antiperovskite BiSr3N(100) | r2SCAN meta-GGA (remark: may be polar) | surface energy: 0.80 J/m2
CaRuO3 (P6322) | r2SCAN meta-GGA | field gradient's asymmetry (O): 0.12 | quadrupole coupling size (O): 3.72 MHz | highest NQR line (O): 1.11 MHz
Cu2SnS3 (Imm2) | r2SCAN meta-GGA | lattice constant a: 3.876 Å | lattice constant b: 11.49 Å | lattice constant c: 5.383 Å | density: 4.737 g/cm³ | mean distance to the nearest neighbour: 2.318 Å | mean distance from Sn to its 4 nearest neighbours: 2.463 Å [measured: Cu2SnS3 (cubic, F-43m): density 4.69 g/cm³ (X-ray density)]
amorphous Hf2Si2O5N2, interstitial H, mean over sites | HSE06 hybrid DFT (remark: this method failed its lab check in oxides; a learned potential made the glass; the carrier often lies away from the defect) | transition level above valence band (+1/0): 3.61 eV | transition level below conduction band (+1/0): 0.78 eV | transition level above valence band (0/-1): 2.19 eV | transition level below conduction band (0/-1): 2.20 eV
Ga5Bi3O12 (Ia-3d), gallium-on-bismuth antisite defect | DD-RSH-CAM (remark: further charges may be stable) | transition level above valence band (0/-2): 3.88 eV | transition level below conduction band (0/-2): 1.28 eV
Mg4Pd5Au4 (I4/m) | r2SCAN meta-GGA | calculated band gap: 0.00 eV
ZnSrSb2 (P4/nmm) | r2SCAN+rVV10 | unscreened plasma energy of free electrons: 4.45 eV | least unscreened plasma energy over polarisations: 0.65 eV | lowest plasmon: 12.98 eV | sunlight absorbed by an opaque piece: 52 % | daylight through a 10 nm film: 51 % | width of hyperbolic range: 1.23 eV
Mn2SrAs2 (P-3m1) | HSE06 hybrid DFT | calculated band gap: 1.10 eV
Pb2SeTe (P4/nmm), biaxially strained by +1.6% in the (001) plane | DFT (PBEsol) | calculated smallest direct gap: 0.377 eV [measured: unstrained PbSe0.5Te0.5 (alloy, Fm-3m): band gap 0.3 eV (300 K, optical gap)]
Pr4SiSe3 (I4/mmm) | r2SCAN meta-GGA | formation energy: -1.87 eV/atom
CuZnSc4Mg4 (Cmmm) | r2SCAN meta-GGA | density of states within about 0.2 eV of the Fermi level: 0.830 states/eV per atom
CoCrGe (P6_3/mmc) | r2SCAN meta-GGA | reflectance (450 nm): 44 % | reflectance (550 nm): 46 % | reflectance (633 nm): 47 % | reflectance (650 nm): 48 %
OI-hafnia, tantalum substitutional on hafnium | HSE06 hybrid DFT | zero phonon line (hole capture at charge 0): 4.63 eV | relaxation energy (hole capture at charge 0): 0.88 eV | mean phonon energy (hole capture at charge 0): 78 meV | lower bound on the Huang Rhys factor (hole capture at charge 0): 11.2 | classical barrier to nonradiative capture (hole capture at charge 0): 4.01 eV | emission peak if radiative (hole capture at charge 0): 3.75 eV
a-Ti0.8Zr0.2O2/GaAs gate stack | r2SCAN with hybrid band edges (remark: a learned potential made the glass; this method failed its lab check) | electron barrier: 0.721 eV | hole barrier: 2.827 eV
AlGaScN3 (Imm2) | PET-OMat-S (machine-learned potential) | formation energy: -1.02 eV/atom
InCuPd4P (P4/mmm) | r2SCAN meta-GGA | field gradient Vzz (Cu): -1.72 ×10²¹ V/m² | field gradient's asymmetry (Cu): 0.00 | quadrupole coupling size (Cu): 9.14 MHz | highest NQR line (Cu): 4.57 MHz | field gradient Vzz (In): -3.88 ×10²¹ V/m² | field gradient's asymmetry (In): 0.00
VBi3Na4Se8 (R-3m) | r2SCAN+rVV10 | nearest neighbours (V–Se): 2.67 Å | nearest neighbours (Bi–Se): 2.92 Å | nearest neighbours (Na–Se): 2.94 Å
La2Y2In3 (Cmmm) | r2SCAN meta-GGA | mean Bader basin volume (La): 34.2 Å³ | mean Bader basin volume (Y): 18.8 Å³ | mean Bader basin volume (In): 34.3 Å³
BS (P-3m1) | r2SCAN+D3(BJ) | lowest optical phonon at the zone centre (negative if imaginary): 210.8 cm⁻¹
diopside (calcium magnesium metasilicate), phosphorus substitutional on silicon, at the allowed chemical potentials that minimize its formation energy | r2SCAN with HSE06 band edges (remark: further charges may be stable) | formation energy with Fermi level at valence band top (charge +1): -3.08 eV | formation energy with Fermi level at valence band top (charge -1): 6.94 eV
C26H34Br4Ru2 (P-1), 99Ru Mössbauer spectrum | r2SCAN+rVV10 | isomer shift against Ru metal (Ru): -0.68 mm/s | quadrupole coupling (Ru): 0.66 mm/s | field gradient Vzz (Ru): 8.49 ×10²¹ V/m² | field gradient's asymmetry (Ru): 0.64
Ca2SiO3(OH)2 (Pbca) | r2SCAN meta-GGA | electron density of states mass: 0.48 m_e | effective density of conduction states at 300 K: 8.5e+18 per cm³ | distance to the next conduction band: 1.14 eV | hole mass: 6.9 m_e | hole density of states mass: 7.9 m_e | effective density of valence states at 300 K: 5.6e+20 per cm³
NaMoO5P (C2/c) | r2SCAN+U shifted to the HSE06 gap | refractive index at 589 nm (along c): 0.26 | refractive index at 589 nm (perpendicular to the bc plane): 1.85 | refractive index at 589 nm (along b): 1.86
InCdSbTe (R3m), holes in the valence band | HSE06 with spin–orbit coupling | highest power factor over relaxation time (300 K): 4.1 ×10¹⁰ W/(m K² s) | highest power factor over relaxation time (600 K): 13 ×10¹⁰ W/(m K² s) | highest power factor over relaxation time (900 K): 24 ×10¹⁰ W/(m K² s)